First-principles data

When orthorhombic BaCaAuSi$_3$ (space group Fmmm, #69) is calculated with r²SCAN, the reflectance (450 nm) is 43 %, the reflectance (550 nm) is 44 %, the reflectance (633 nm) is 41 % and the reflectance (650 nm) is 40 %.

We ran r²SCAN on Ca2Au2Sn3 (space group C2/m) and found that its computed band gap with spin-orbit coupling is 0.00 eV.

Experimentally, FeCr2O4 (Fd-3m) has a shear modulus of 104.9 GPa (chromite, spinel, single crystal, 298 K), a C11 of 322.5 GPa (chromite, single crystal, 298 K) and a C12 of 143.7 GPa (chromite, single crystal, 298 K). When cubic FeCr$_2$O$_4$ (space group Fd$\bar{3}$m, #227) is calculated with vdW-DF-cx, the isotropic shear modulus is 57.8 GPa, the isotropic Young's modulus is 157 GPa, the isotropic Poisson's ratio is 0.362, the elastic constant C11 is 250 GPa, the elastic constant C12 is 161 GPa and the elastic constant C13 is 161 GPa.

When ErAu2 (I4/mmm) is measured, a = 3.662, c = 8.92 Å (diffraction). When tetragonal ErAu$_2$ (space group I4/mmm, #139) is calculated with r2SCAN+D3, the lattice constant a is 3.659 Å and the lattice constant c is 8.898 Å.

When tetragonal Al$_4$N$_2$PAs (space group I$\bar{4}$2m, #121) is calculated with DFT-LDA, the density of states within about 0.4 eV of the Fermi level is 0.166 states/eV per atom.

We ran r²SCAN on La6RhZn5 (space group Immm) and found that its reflectance (450 nm) is 60 %, its reflectance (550 nm) is 58 %, its reflectance (633 nm) is 57 % and its reflectance (650 nm) is 56 %.

When B vacancy in Ba2Mg(BO3)2 (space group R-3m) is calculated with r2SCAN with HSE06 band edges (remark: further charges may be stable), the transition level above valence band (-2/-3) is 2.70 eV and the transition level below conduction band (-2/-3) is 3.91 eV.

When Ca2MgPd3Al4 (space group P-4m2) is calculated with r²SCAN, the plasma frequency is 5.31 eV, the rms Fermi velocity is 6.59 ×10⁵ m/s, the resistivity times mean free path is 11.8 ×10⁻¹⁶ Ω m², the lowest plasma frequency is 3.46 eV, the highest plasma frequency is 6.02 eV and the resistivity times mean free path along best axis is 9.22 ×10⁻¹⁶ Ω m².

We ran GGA-PBEsol on the neutral Sb$_\text{Bi}$ defect in tetragonal Ca$_4$Bi$_2$Sb (space group I$\bar{4}$2d, #122) (28 atoms per supercell) and found that its density of states within about 0.4 eV of the Fermi level is 0.587 states/eV per atom.

We ran r²SCAN on C14 Laves phase CaCd$_2$ and found that its wavelength (dip in reflectance) is 630 nm and its reflectance (dip in reflectance) is 68 %.

We ran r2SCAN + SOC on p-type conduction in nalipoite (NaLi$_2$PO$_4$) (remark: The holes are so heavy that they may hop rather than move in bands, which the calculation assumes) and found that its Seebeck coefficient at 900 K (doping 1e+18 per cm³) is 885 μV/K, its Seebeck coefficient at 900 K (doping 1e+19 per cm³) is 687 μV/K, its Seebeck coefficient at 900 K (doping 1e+20 per cm³) is 488 μV/K and its Seebeck coefficient at 900 K (doping 1e+21 per cm³) is 291 μV/K.

We ran r²SCAN on orthorhombic LiBa$_2$Si$_3$ (space group Fddd, #70) and found that its elastic constant (C44) is 28.0 GPa, its elastic constant (C55) is 28.7 GPa and its elastic constant (C66) is 37.8 GPa.